Calculated properties

* Ba3GeTeF5 in P-3m1: r2SCAN+rVV10 calculated density 5.05 g/cm3, energy relative to competing phases 90 meV/atom, cohesive energy 5.07 eV/atom, DOS at E$_{F}$ 0.05 per eV per atom
* ScRuSb in Pnma, #62: r2SCAN+rVV10 V/N 18.9 A^3/atom
* chalcopyrite ZnSnAs$_{2}$, temperature: 300: PET-MAD, anharmonic (SCPH), on a structure that the potential relaxed and DFT didn't lowest static phonon frequency in the supercell at 300 K (SCPH, machine-learned potential) 37 cm^-1, SCPH static frequency of the lowest cell-doubling phonon at 300 K with an MLIP 50 cm^-1, static SCPH frequency of the lowest zone-center optical mode (when polar) at 300 K using an MLIP 70 cm^-1, anharmonicity measure σ^A at 300 K (SCPH, MLIP) 0.19, SCPH phonon free energy at 300 K using a machine learning interatomic potential -29.4 meV/atom, SCPH stabilisation temperature with a machine-learned force field 0.0 K
* TlLaTe2 in Fm-3m: r2SCAN+rVV10 energy relative to competing phases 130 meV/atom
* ZrRhPb in P$\bar{6}$2m, #189: r2SCAN+rVV10 calculated density 11.35 g/cm3, cohesive energy 5.52 eV/atom, DOS at E$_{F}$ 0.29 per eV per atom
* zinc-blende InSb: GGA-PBEsol V/N 34.7 A^3/atom [expt.: volume = 33.85 Å³/atom (diffraction)]
* NaCuTa$_{2}$N$_{4}$ in P$\bar{3}$m1, #164: r²SCAN electronic contribution to the dielectric constant 9.86, lowest zone-center optical phonon frequency 28 cm^-1, highest zone-centre vibrational frequency including the LO shift 769 cm^-1, average frequency ω$_{avg}$ of the polar lattice vibrations 59 cm^-1
* defect chalcopyrite ZnIn$_{2}$Te$_{4}$: HSEsol calculated band gap 1.71 eV [expt.: band gap = 1.4 eV (indirect, photoconductivity)]
* B4 ZnO, -2.25% (0001) biaxial strain, out-of-plane dimension fixed: GGA-PBE hole conductivity effective mass (directional harmonic mean) 0.463 m0 [expt.: unstrained ZnO (P63mc): hole mass = 0.59 m_e (overall value)]
* delafossite CoPdO$_{2}$: r2SCAN+U total magnetic moment per atom 0.00 μB per atom
* β-cristobalite SiO2 in I-42d, +3% biaxial strain in the (001) plane: r²SCAN E(ε) − E(0) 2.887 meV/atom, mean in-plane stress σ$_{∥}$ (positive = tensile) 1.252 GPa
* Ba$_{2}$AsI in R$\bar{3}$m, #166: G0W0 with spin-orbit coupling calculated band gap 2.25 eV
* SrRu2Ge2 in I4/mmm: GGA-PBE total magnetic moment per atom 0.00 μB per atom
* NaLi5Sb2 in P3m1: GGA-PBEsol calculated band gap 0.57 eV
* Li$_{3}$(N$_{3}$)Br$_{2}$ in C2/m, #12: r²SCAN E$_{f}$ -0.93 eV/atom
* LiInSn$_{2}$Se$_{4}$ in C2/m, #12: r2SCAN+rVV10 calculated density 5.70 g/cm3, energy relative to competing phases 66 meV/atom, cohesive energy 3.44 eV/atom
* BaF$_{2}$ in Cmcm, #63: GGA-PBE V/N 19.0 A^3/atom [expt.: BaF2 (Fm-3m): volume = 19.86 Å³/atom (diffraction)]
* Al$_{5}$PAs$_{2}$Sb$_{2}$ in Cm, #8, neutral vacant aluminum site (Va$_{Al}$) (next to 1 As, 1 P and 2 Sb), 30-atom supercell: r²SCAN calculated max. energy gap near E$_{F}$ 0.738 eV, calculated HOMO-LUMO energy gap ΔE$_{HL}$ 0.000 eV
* half-Heusler LaPtBi in F-43m, neutral Pt vacancy, 24-atom cell, from the pure elements: GGA-PBEsol energy of formation 1.11 eV
* NaScS$_{2}$ in P6$_{3}$/mmc, #194, temperature: 300, bands: hse06, carriers: holes, doping: 19: r2SCAN's bands fitted to HSE06's (with spin-orbit coupling) input bandgap (HSE06+SOC) 2.67 eV
* ordered Cd$_{0.8}$Hg$_{0.2}$Te in R3m, #160: AM05 (remark: doubtful: the gap is so narrow that the bands may be inverted) hole conductivity effective mass (directional harmonic mean) 0.071 m0
* Rb$_{3}$MnO$_{4}$ in I$\bar{4}$2m, #121: GGA-PBE E$_{f}$ -1.65 eV/atom
* B1 ZrN, biaxial ε$_{∥}$ = -2.25%, (001) plane: WC (remark: without LO-TO splitting) highest Γ-point phonon frequency 568 cm^-1
* YScFe4B4 in P4/mmm: r²SCAN calculated density 5.95 g/cm3, energy relative to competing phases 56 meV/atom, cohesive energy 5.56 eV/atom, DOS at E$_{F}$ 0.34 per eV per atom